First-principles data

## PdNiSi4 (P4/mmm)
GGA-PBE results
near-Fermi-level density of states (DOS, window half-width ≈ 0.2 eV): 0.333 states/eV per atom

## Zr3Sb (I-4)
GGA-PBEsol results
crystallographic density Dx: 7.33 g/cm³
N(EF): 0.74 per eV per atom

## chalcopyrite ZnSnAs2 (I-42d)
GGA-PBEsol results
V/N: 25.1 Å^3/atom
experiment: volume 25.04 Å³/atom (diffraction)

## Sr3BN3 (P4/mmm)
r²SCAN results
V/N: 17.5 Å^3/atom

## Lu2ReO5 (I4/m)
r²SCAN results
V/N: 12.5 Å^3/atom

## NaAlSi (P4/nmm)
r²SCAN results
V/N: 20.6 Å^3/atom
experiment: volume 21.03 Å³/atom (diffraction)

## matlockite-type BaHBr
HSE results
computed Eg (direct): 4.19 eV

## Ti3NiN (I4/mcm)
r²SCAN+rVV10 results
remark: the magnetic order is undecided
magnetization M: 0.05 μ_B/atom

## Hf5ZrCN5 (Cm), -2.4% strain along [001], no Poisson relaxation
r²SCAN results
remark: doubtful
strain-induced change in total energy: 10.83 meV per atom

## hcp Li, +3% uniaxial deformation along [0001]
revPBE+D3(BJ) results
remark: doubtful: the k-mesh, or the interpolation on it, may be too coarse
strain-induced change in total energy: 1.544 meV per atom
uniaxial stress (+ tensile, − compressive): 1.234 GPa

## ordered Hf0.5Zr0.5V2 (Pmma), superlattice, 2/2 stacking
r²SCAN results
computed energy band gap: 0.00 eV

## Ni3Pd3Si2P (P-62m)
r²SCAN results
magnetization M: 0.00 μ_B/atom

## Al7P3Sb4 (C2)
vdW-DF-cx results
remark: doubtful: it includes the strain energy of another functional's geometry
ΔEf: -0.31 eV per atom

## Sr2ErRuO6 double perovskite
GGA-PBE results
V/N: 13.8 Å^3/atom
experiment: volume 13.54 Å³/atom (diffraction)

## LaIrC (P4/mmm)
r²SCAN+rVV10 results
magnetization M: 0.00 μ_B/atom

## TaTiC2 (R-3m)
LDA (VWN) results
near-Fermi-level density of states (DOS, window half-width ≈ 0.2 eV): 0.297 states/eV per atom
average Fermi velocity: 6.676 10⁵ m/s

## NbWS3Se (P3m1), iron atom occupying a niobium lattice site, 1/4 substitution
GFN1-xTB (tight binding) results
near-Fermi-level density of states (DOS, window half-width ≈ 0.4 eV): 0.317 states/eV per atom

## Ca3B2N4 (R-3m)
r²SCAN results
magnetization M: 0.00 μ_B/atom

## In2Ga2P3Sb (Amm2), -2.4% uniaxial strain along [100], other dimensions held
PBE+D4 results
strain-induced change in total energy: 5.560 meV per atom
uniaxial stress (+ tensile, − compressive): -2.965 GPa

## diamond (C)
GGA-PBE results
direction-averaged hole mass mh (harmonic mean): 0.346 m₀
experiment: hole mass 1.1 m_e (diamond, single crystal, effective mass from Hall data, natural p-type, Hall measurements)

## CuPt3O4 (Pmmm)
r²SCAN results
V/N: 12.4 Å^3/atom

## NbCo2Ni (Ama2)
r²SCAN results
V/N: 12.1 Å^3/atom

## ice VIII (H2O)
rev-vdW-DF2, at 0 K, by one route results
spontaneous polarization: 0.0 μC cm⁻²

## NaInO2 (P63/mmc)
SCAN results
remark: doubtful
direction-averaged hole mass mh (harmonic mean): 2.003 m₀